With GGA-PBEsol, we obtain for SeTe2Zn3 in #156 a mh* (harmonic average over directions) of 0.183 m_e, a modulus of rigidity (Hill average) of 25.17 GPa, an aggregate Young's modulus Y (VRH) of 65.36 GPa, an elastic stiffness c11 of 92.80 GPa and an elastic stiffness c12 of 36.65 GPa.

With r²SCAN, we obtain for Sc2In2N in R-3m a NN Sc–N separation of 2.24 Å and a shortest In–In bond length of 2.81 Å.

With r²SCAN, we obtain for strontium palladium gallium germanide (Sr2Pd4GaGe3) in #115 an unscreened Drude ħω_p of 4.84 eV, a lowest bare plasma energy over all polarisations of 3.64 eV, a lowest volume plasmon energy Ep of 12.83 eV, a localized surface plasmon resonance quality factor −ε1/ε2 at 633 nm of 1.2, a fraction of incident sunlight absorbed by an opaque specimen of 31 % and a T_lum (film thickness 10 nm) of 42 %.

Calculations on the Y-Co-Ru compound YCoRu in #74 with r²SCAN yield a calculated band gap of 0.00 eV.

Calculations on the Ni-In compound Ni2In3 in #164 (-1.6% uniaxial deformation along [11-20]) with MACE-MPA-0 (machine-learned potential) yield an average volume per atom of 18.1 Å³ per atom. As measured, unstrained Ni2In3 (P-3m1) has a volume of 17.65 Å³/atom (diffraction).

With r²SCAN, we obtain for barium copper indium sulfide (BaCuInS3) in #63 an E_form of -1.21 eV per atom.

With r²SCAN, we obtain for Te on a lattice site neighboring Au on a lattice site in diamond cubic Si in #227 a charge-state transition level (+/0) referenced to the VBM of 0.30 eV and an acceptor ionization energy (0/-) of 0.71 eV.

With r2SCAN+rVV10, we obtain for thallium lead chloride (Tl3PbCl5) in #76 an EFG tensor eigenvalue Vzz for Pb of 7.67 ×10²¹ V/m² and a η of the EFG at Pb of 0.12.

Calculations on MgAlNpO6 in P-31c with r²SCAN yield an E_form of -2.80 eV per atom.

With r2SCAN+rVV10 shifted to the HSE06 gap, we obtain for C7H19Cl2N3OPtS in #9 a direct optical absorption onset E_onset at 1 μm⁻¹ of 4.31 eV, a calculated absorption threshold measured from the band-gap energy of 0.03 eV, a direct optical absorption onset E_onset at 10 μm⁻¹ of 5.18 eV, a direct optical absorption coefficient α at λ = 589 nm of 0.00 per μm and a theoretical maximum power conversion efficiency of a 0.5 μm thick solar cell from direct absorption of 0.0 %.

Calculations on a (11-20)-oriented film of Ti-Au-Al compound TiAuAl (roughly 11 angstroms thick) with GGA-PBEsol yield an E_vac − EF of 4.59 eV.

Calculations on the In0.4375Al0.5625As/In0.1875Al0.8125As interface, coherently strained to (001)-oriented GaAs with HSE06 + spin-orbit coupling yield a band offset CBM(In0.1875Al0.8125As) − CBM(In0.4375Al0.5625As) of -0.036 eV, a band offset VBM(In0.4375Al0.5625As) − VBM(In0.1875Al0.8125As) of 0.215 eV, a calculated band gap Eg of In0.4375Al0.5625As of 1.669 eV and a calculated band gap Eg of In0.1875Al0.8125As of 1.848 eV.

With r²SCAN, we obtain for the Nb-Ga-Sn compound Nb12GaSn3 in #47 an ε1 at 633 nm of 1.6 and a dielectric loss factor ε″ at 633 nm wavelength of 26.

Calculations on BClF6 in #14 with r2SCAN+rVV10 yield a density of states effective mass for electrons of 19 m_e, an effective density of states for electrons at T = 300 K of 2e+21 cm^-3, an E_CB2 − E_CB1 of 0.00 eV, a mh* of 39 m_e, a DOS effective mass m*_DOS (holes) of 25 m_e and an effective density of states in the valence band at 300 K of 3.1e+21 cm^-3.

With r2SCAN+rVV10 with HSE06 band edges, we obtain for P21/c MoO2(010) on Pm-3m SrZrO3(100) (remark: this method failed a lab check: a barrier's change between two metals on one substrate) a φBn of 3.07 eV and a φBp of 1.78 eV.

Calculations on C14H16CdN2O6S in #15 with r2SCAN+rVV10 yield a ratio of bulk to shear moduli (K/G) of 2.29, a longitudinal speed of sound of 4.19 km s⁻¹, a transverse wave speed cT of 2.20 km s⁻¹, a Debye sound velocity vD of 2.46 km s⁻¹, a Debye temperature TD of 353 K and a minimum lattice thermal conductivity of 1.1 W/mK.